Simulation summary

According to DFT-PBEsol, RhO2 [P42/mnm] has an a of 4.466 Å, a lattice parameter c of 3.079 Å, a mass per unit volume of 7.295 g/cc, a nearest-neighbor distance averaged over all atoms of 1.939 Å, a shortest Rh–X distance (X in the first shell) of 1.939 Å and a maximum first-shell bond length around rhodium of 1.964 Å. Measurements on it find a = 4.486, c = 3.088 Å (powder) and a density of 7.2 g/cm³.

According to DFT-r2SCAN, tetragonal KHF2 has an a of 5.608 Å, a lattice parameter c of 6.705 Å, a mass per unit volume of 2.460 g/cc, a nearest-neighbor distance averaged over all atoms of 1.538 Å and an average distance from K to its 8 nearest neighbors of 2.729 Å. Experimentally, it has a = 5.67, c = 6.81 Å (tetragonal) and a density of 2.37 g/cm³ (tetragonal, 298 K).

At the DFT-PBEsol level, TiRhCoAl [P4mm] shows an a of 3.002 Å, a lattice parameter c of 5.754 Å, a mass per unit volume of 7.582 g/cc and a nearest-neighbor distance averaged over all atoms of 2.534 Å.

According to DFT-PBEsol, HgZn4Se2STe2 [R3m] (remark: doubtful: the k-mesh, or the interpolation on it, may be too coarse) has an a of 4.170 Å, a lattice parameter c of 50.48 Å, a mass per unit volume of 5.945 g/cc, a nearest-neighbor distance averaged over all atoms of 2.477 Å, an average distance from Se to its 4 nearest neighbors of 2.490 Å and an average distance from S to its 4 nearest neighbors of 2.435 Å.

According to DFT-PBEsol, alpha-Ti has an a of 2.902 Å, a lattice parameter c of 4.586 Å, a mass per unit volume of 4.753 g/cc and a nearest-neighbor distance averaged over all atoms of 2.840 Å. In experiments on it, a = 2.95, c = 4.684 Å (α, hP2, 298 K) and the density is 4.5 g/cm³ (298 K).

According to DFT-PBEsol, PbSb2O6 [P-31m] (+1% biaxial strain in the (0001) plane) has an a of 5.388 Å, a lattice parameter c of 5.303 Å, a mass per unit volume of 6.810 g/cc, a nearest-neighbor distance averaged over all atoms of 2.078 Å, a shortest O–X distance (X in the first shell) of 2.017 Å and a maximum first-shell bond length around oxygen of 2.017 Å. Measurements on unstrained PbSb2O6 (P-31m) find a = 5.295, c = 5.372 Å (single crystal, single-crystal X-ray diffraction).

According to DFT-PBEsol, hcp Re [P63/mmc] (at 5 GPa) has an a of 2.740 Å, a lattice parameter c of 4.424 Å, a mass per unit volume of 21.51 g/cc, a nearest-neighbor distance averaged over all atoms of 2.719 Å, a shortest Re–X distance (X in the first shell) of 2.719 Å and a maximum first-shell bond length around rhenium of 2.740 Å. Experiment gives Re (hcp, P63/mmc) at ambient pressure a = 2.761, c = 4.458 Å (298 K, average of several determinations) and a density of 21 g/cm³ (293 K).

According to DFT-PBEsol, rutile RuO2 has an a of 4.466 Å, a lattice parameter c of 3.092 Å, a mass per unit volume of 7.167 g/cc, a nearest-neighbor distance averaged over all atoms of 1.933 Å, a shortest O–X distance (X in the first shell) of 1.933 Å and a maximum first-shell bond length around oxygen of 1.972 Å. Experimentally, it has a = 4.51, c = 3.11 Å (tetragonal) and a density of 7 g/cm³.

According to DFT-PBEsol, cubic CdF2 (6 GPa) has an a of 5.309 Å, a mass per unit volume of 6.675 g/cc, a nearest-neighbor distance averaged over all atoms of 2.299 Å, a shortest Cd–X distance (X in the first shell) of 2.299 Å, a maximum first-shell bond length around cadmium of 2.299 Å and a relative change in volume ΔV/V0 of -4.744 %. Experimentally, CdF2 (Fm-3m) at ambient pressure has a density of 6.382 g/cm³ (293 K, given as specific gravity). Experimentally, CdF2 (fluorite, Fm-3m) at ambient pressure has a = 5.4 Å (298 K).

At the DFT-r2SCAN level, titanium replacing tin in AgSnSe2 [R-3m] (Ti doping level: 14.3%) shows an a of 4.023 Å, a lattice parameter c of 19.60 Å, a ⟨dNN⟩ (dopant site, 6-fold coordination) of 2.625 Å and a per-atom volume change ΔV/V0 of -0.769 %.

According to DFT-PBEsol, HfTiO4 [P21] has an a of 4.837 Å, a lattice parameter b of 4.934 Å, a lattice parameter c of 5.085 Å, a mass per unit volume of 7.947 g/cc, a nearest-neighbor distance averaged over all atoms of 1.959 Å and an angle between the a and c axes of the conventional cell of 90.08 degrees. As measured, HfTiO4 (Pbcn) has a density of 7.21 g/cm³.

According to DFT-PBEsol, calcite CaCO3 [R-3c] has an a of 4.994 Å, a lattice parameter c of 16.88 Å, a mass per unit volume of 2.736 g/cc, a nearest-neighbor distance averaged over all atoms of 1.503 Å and an average distance from Ca to its 6 nearest neighbors of 2.347 Å. As measured, CaCO3 (R-3c) has a = 4.989, c = 17.062 Å (calcite, 299 K, X-ray powder diffraction) and a density of 2.71 g/cm³ (calcite, 298 K).

According to DFT-PBE, GeHf2O6 [C2] (+2.4% (100) biaxial strain) has an a of 9.953 Å, a lattice parameter b of 6.172 Å, a lattice parameter c of 6.548 Å, a mass per unit volume of 4.339 g/cc, a nearest-neighbor distance averaged over all atoms of 1.843 Å and a shortest O–X distance (X in the first shell) of 1.758 Å.

At the DFT-PBEsol level, cubic BaF2 [Fm-3m] (at 4 GPa) shows an a of 6.018 Å, a mass per unit volume of 5.343 g/cc, a nearest-neighbor distance averaged over all atoms of 2.606 Å, a shortest Ba–X distance (X in the first shell) of 2.606 Å, a maximum first-shell bond length around barium of 2.606 Å and a relative change in volume ΔV/V0 of -5.413 %. Experimentally, BaF2 (Fm-3m) at ambient pressure has a = 6.19 Å. Experimentally, BaF2 (fluorite, Fm-3m) at ambient pressure has a density of 4.83 g/cm³.

According to DFT-PBEsol, ScInN2 [P-4m2] (+1% (001) biaxial strain) has an a of 3.529 Å, a lattice parameter c of 4.761 Å, a mass per unit volume of 5.259 g/cc, a nearest-neighbor distance averaged over all atoms of 2.111 Å, a shortest In–X distance (X in the first shell) of 2.166 Å and a maximum first-shell bond length around indium of 2.166 Å.

At the DFT-PBEsol level, D022 NbAl3 [I4/mmm] (+2% uniaxial strain along [110]) shows an a of 3.859 Å, a lattice parameter c of 8.541 Å, a mass per unit volume of 4.541 g/cc, a nearest-neighbor distance averaged over all atoms of 2.699 Å, a shortest Al–X distance (X in the first shell) of 2.699 Å and a maximum first-shell bond length around aluminum of 2.878 Å. When unstrained NbAl3 (DO22, I4/mmm) is measured, the density is 4.5 g/cm³ (approximate). When unstrained NbAl3 (I4/mmm) is measured, a = 3.841, c = 8.641 Å.

At the DFT-PBEsol level, 3R-LaCuO2 shows an a of 3.819 Å, a lattice parameter c of 16.81 Å, a mass per unit volume of 5.503 g/cc and a nearest-neighbor distance averaged over all atoms of 1.952 Å. In the lab, LaCuO2 (R-3m) shows a = 3.83, c = 17.1 Å (diffraction).

According to DFT-PBEsol, hcp Cd has an a of 2.937 Å, a lattice parameter c of 5.646 Å, a mass per unit volume of 8.851 g/cc, a nearest-neighbor distance averaged over all atoms of 2.937 Å, a shortest Cd–X distance (X in the first shell) of 2.937 Å and a maximum first-shell bond length around cadmium of 3.293 Å. In experiments on Cd (P63/mmc), a = 2.979, c = 5.616 Å (hcp, polycrystal, 298 K, powder x-ray diffraction) and the density is 8650 kg/m³ (hcp, 293 K).

According to DFT-PBEsol, rocksalt LaTe (1.5 GPa) has an a of 6.342 Å, a mass per unit volume of 6.939 g/cc, a nearest-neighbor distance averaged over all atoms of 3.171 Å, a shortest Te–X distance (X in the first shell) of 3.171 Å, a maximum first-shell bond length around tellurium of 3.171 Å and a relative change in volume ΔV/V0 of -2.267 %. Experimentally, LaTe (cubic, Fm-3m) at ambient pressure has a density of 6.68 g/cm³ (theoretical density). Experimentally, LaTe (rock-salt, Fm-3m) at ambient pressure has a = 6.41 Å.

According to DFT-PBEsol, Na3As-type Li3P (-1% (11-20) biaxial strain) (remark: doubtful) has an a of 4.169 Å, a lattice parameter c of 7.426 Å, a nearest-neighbor distance averaged over all atoms of 2.434 Å, a shortest Li–X distance (X in the first shell) of 2.405 Å and a maximum first-shell bond length around lithium of 2.724 Å. In the lab, unstrained Li3P (Na3As type, P63/mmc) shows a = 4.26, c = 7.58 Å.

At the DFT-PBEsol level, RuTe2 [Pa-3] shows an a of 6.375 Å, a mass per unit volume of 9.132 g/cc and a nearest-neighbor distance averaged over all atoms of 2.637 Å. Experiment gives it a = 6.373 Å (pyrite type (C2)) and a density of 9.066 g/cm³ (pyrite).

At the DFT-PBEsol level, TiCoCu2 [P4mm] shows an a of 3.037 Å, a lattice parameter c of 5.245 Å, a mass per unit volume of 8.027 g/cc and a nearest-neighbor distance averaged over all atoms of 2.449 Å.

At the DFT-PBEsol level, LiNO3 [R-3c] (+2.4% (0001) biaxial strain) shows an a of 4.801 Å, a lattice parameter c of 14.73 Å, a mass per unit volume of 2.337 g/cc, a nearest-neighbor distance averaged over all atoms of 1.444 Å, a shortest O–X distance (X in the first shell) of 1.262 Å and a maximum first-shell bond length around oxygen of 1.262 Å. Experiment gives unstrained LiNO3 (R-3c) a = 4.692, c = 15.22 Å and a density of 2.38 g/cm³ (given as specific gravity).

At the DFT-r2SCAN level, HgF2 [Fm-3m] (-0.8% uniaxial strain along [111]) shows an a of 5.561 Å, a mass per unit volume of 9.216 g/cc, a nearest-neighbor distance averaged over all atoms of 2.392 Å, a shortest F–X distance (X in the first shell) of 2.392 Å, a maximum first-shell bond length around fluorine of 2.413 Å and an average strain perpendicular to the loading direction of 0.386 %. In experiments on unstrained HgF2 (fluorite type, Fm-3m), a = 5.54 Å.